compound, symmetry, case, functional, remark, result
Ta9Sn2C6, Cm, no spin, r²SCAN, -, ΔH_f -0.49 eV/atom
NASICON-type AgZr₂(PO₄)₃, -, -, r²SCAN, -, energy above the hull (EAH) 0.0 meV atom⁻¹; energy of cohesion 6.00 eV/atom; density 3.68 g/cc
Rb₃TcN₃, #14, -, r²SCAN + SOC, -, valence-band spin splitting 0.00 meV; α (VB spin splitting) 0.00 eV Å; conduction band spin-splitting energy 0.00 meV; SOC-induced spin-splitting parameter α (conduction band) 0.00 eV Å
Ca₅FeO₆, #12, absolute temperature 600 K, r²SCAN+U, -, frequency below which phonons contribute 50% of κ_L 71 cm^-1; frequency below which phonons contribute 90% of κ_L 324 cm^-1
Ra3SrSe4, Cmmm, -, r²SCAN, -, low-frequency dielectric constant 12.7
NaFeO6Cl, P312, -, HSE06, without LO-TO splitting, highest Γ-point phonon frequency 851 cm^-1
Sn₅C₃, #160, -, r²SCAN, -, average volume per atom 20.6 Å³ per atom
KHgMnCl₅, #15, -, r²SCAN+U+rVV10, -, mean K Bader volume 21.7 Å3; mean Hg Bader volume 20.3 Å3; mean Mn Bader volume 14.1 Å3; mean Cl Bader volume 32.8 Å3
Gd2US5, Pnma, "(001) surface, ending in S over S and 2 S", r²SCAN, -, outward relaxation of surface S atoms relative to the slab center -0.09 Å
KCu₂NbSe₄, #6, "Ni incorporated on the Cu sublattice (site 2 of 2), 1 in every 8 substituted", r²SCAN+rVV10, -, substitution energy E_sub 0.31 eV
Li₃LaI₆, #12, -, HSE06, -, computed min. direct gap 4.09 eV
Lu₂MgO₄, #227, -, "a hybrid's calculation of manganese's light (HSE06 ΔSCF on r²SCAN+U's structure, scaled to measurement)", -, Mn²⁺ photoluminescence (PL) energy 2.52 eV
monoclinic ZrO₂, -, C incorporated on the O sublattice, HSE06, C_O(+6) may not be converged, total magnetization for charge state q = +6 0 Bohr magnetons
UO₂(SeO₄), #14, -, r²SCAN, -, stiffness matrix element C46 -2.2 GPa
Sr₇GeN₆, #60, "missing Sr atom, Wyckoff 8d, x = 0.04, y = 0.24, z = 0.52", r²SCAN with HSE06 band edges, -, number of unpaired spins in charge state +1 1; number of unpaired spins in charge state 0 0.00; number of unpaired spins in charge state -2 0.00
La₂AgZn₆, #225, -, r²SCAN, -, "absorption cross section per particle volume (C_abs/V) for a small sphere immersed in water, 400 to 700 nm 25 μm²/μm³; absorption cross section per particle volume (C_abs/V) for a small sphere immersed in water, 700 to 1350 nm 4.3 μm²/μm³"
Fe₇Ga, #139, -, r²SCAN, -, R(450 nm) 50 %; R(550 nm) 51 %; R(633 nm) 53 %; R(650 nm) 54 %
MgMn(CO₃)₂, #148, -, r²SCAN+U, -, stiffness matrix element C11 243 GPa; stiffness matrix element C12 85.2 GPa; stiffness matrix element C13 69.3 GPa; stiffness matrix element C33 141 GPa; stiffness matrix element C44 49.1 GPa; stiffness matrix element C14 18.9 GPa
SiF₄, #217, -, r²SCAN+rVV10, -, slope of E_g versus pressure 12.5 meV/GPa; computed bandgap volume deformation potential α_V -0.15 eV; computed direct-gap volume deformation potential a_V -2.11 eV; bulk modulus B 12.2 GPa
Zr₂Zn₂In, #127, -, r²SCAN, -, density of electronic states at ε_F 0.42 per eV per atom
orthorhombic perovskite TbFeO₃, -, -, r²SCAN+U, -, root-mean-square displacement of Tb along one axis at 0 K 0.031 Å; root-mean-square displacement of Fe along one axis at 0 K 0.037 Å; root-mean-square displacement of O along one axis at 0 K 0.054 Å
CoTiF₆, #12, -, r²SCAN+U, -, average volume per atom 13.8 Å³ per atom
Ti₆FeAl₂, #189, -, r²SCAN, -, density of electronic states at ε_F 0.99 per eV per atom
Na3Sr2SbO6, C2/m, -, r²SCAN, -, computed energy gap 3.01 eV